{"compound": "GeSi2N4", "space_group": "P21/m", "method": "hybrid DFT (HSE06)", "ΔEf [eV/atom]": -0.81}
{"compound": "K2CuNbSe4", "space_group": "Fddd", "method": "r2SCAN+rVV10", "ΔEf [eV/atom]": -1.09}
{"compound": "SrPd2H3", "space_group": "Immm", "method": "DFT (r2SCAN)", "ΔEf [eV/atom]": -0.46}
{"compound": "YIrSn", "space_group": "P-62m", "method": "r2SCAN+rVV10", "ΔEf [eV/atom]": -0.92}
{"compound": "Si5H8Cl4", "space_group": "I-4", "method": "r2SCAN+D4", "ΔEf [eV/atom]": -0.42}
{"compound": "ScTa2C2N", "space_group": "P4/nmm", "method": "r2SCAN+rVV10", "ΔEf [eV/atom]": -1.23}
{"compound": "Cs2Mo2O7", "space_group": "P21/c", "method": "r2SCAN+rVV10", "ΔEf [eV/atom]": -2.27, "observed": "formation enthalpy -2302 kJ/mol (alpha, monoclinic, powder, 298.15 K, solution calorimetry)"}
{"compound": "Ba3HfO5", "space_group": "Pmm2", "method": "DFT (r2SCAN)", "ΔEf [eV/atom]": -3.26}
{"compound": "Hf2BeSi", "space_group": "Amm2", "method": "DFT (r2SCAN)", "ΔEf [eV/atom]": -0.65}
{"compound": "Sr3Y2Cu4Si3", "space_group": "P-3m1", "method": "DFT (r2SCAN)", "ΔEf [eV/atom]": -0.44}
{"compound": "RbGaF4", "space_group": "P4/mbm", "method": "r2SCAN+rVV10", "ΔEf [eV/atom]": -3.06}
{"compound": "Na2TlInTe4", "space_group": "I-4", "method": "hybrid DFT (HSE06)", "ΔEf [eV/atom]": -0.61}
{"compound": "PdPt3Te4", "space_group": "Cm", "method": "DFT (r2SCAN)", "remark": "doubtful: it includes the strain energy of another functional's geometry", "ΔEf [eV/atom]": -0.35}
{"compound": "KPd2Si2", "space_group": "I4/mmm", "method": "DFT (r2SCAN)", "ΔEf [eV/atom]": -0.37}
{"compound": "K2MgBr4", "space_group": "Cmmm", "method": "r2SCAN+rVV10", "ΔEf [eV/atom]": -1.83}
{"compound": "LaRu3Zn2", "space_group": "P6/mmm", "method": "DFT (r2SCAN)", "ΔEf [eV/atom]": -0.14}
{"compound": "Li3Sc(BO3)2", "space_group": "P21/c", "method": "r2SCAN+rVV10", "ΔEf [eV/atom]": -2.83}
{"compound": "LaCu2", "space_group": "P6/mmm", "method": "PW91", "ΔEf [eV/atom]": -0.24}
{"compound": "InTaSe2", "space_group": "R-3m", "method": "DFT (PBE)", "ΔEf [eV/atom]": -0.57}
{"compound": "GeP2", "space_group": "Pa-3", "method": "DFT (r2SCAN)", "ΔEf [eV/atom]": 0.08}
{"compound": "YHgPb", "space_group": "P-62m", "method": "DFT (r2SCAN)", "ΔEf [eV/atom]": -0.37}
{"compound": "Cd3Si6P8", "space_group": "P4332", "method": "r2SCAN+rVV10", "ΔEf [eV/atom]": -0.21}
{"compound": "LiMnFeF6", "space_group": "R3", "method": "r2SCAN+U", "ΔEf [eV/atom]": -2.87}
{"compound": "HfTiNb2", "space_group": "Fm-3m", "method": "DFT (r2SCAN)", "ΔEf [eV/atom]": 0.14}
{"compound": "cubic double perovskite Cs2BiCuBr6", "method": "DFT (r2SCAN)", "ΔEf [eV/atom]": -1.26}
{"compound": "Zr2IBrCl2", "space_group": "Pm", "method": "r2SCAN+rVV10", "ΔEf [eV/atom]": -1.64}
{"compound": "GaSeI", "space_group": "P3m1", "method": "r2SCAN+rVV10", "ΔEf [eV/atom]": -0.59}
{"compound": "TaNbMo", "space_group": "I4mm", "method": "DFT (PBEsol)", "ΔEf [eV/atom]": -0.13}
{"compound": "CsAgSiCl6", "space_group": "P-421m", "method": "r2SCAN+rVV10", "ΔEf [eV/atom]": -1.49}
{"compound": "Fe3Ru2F15", "space_group": "P-1", "method": "r2SCAN+rVV10", "ΔEf [eV/atom]": -2.30}
{"compound": "Ba4B2ON4", "space_group": "Cmce", "method": "DFT (r2SCAN)", "ΔEf [eV/atom]": -1.50}
{"compound": "Ir2CdB2", "space_group": "Fddd", "method": "DFT (PBE)", "ΔEf [eV/atom]": -0.20}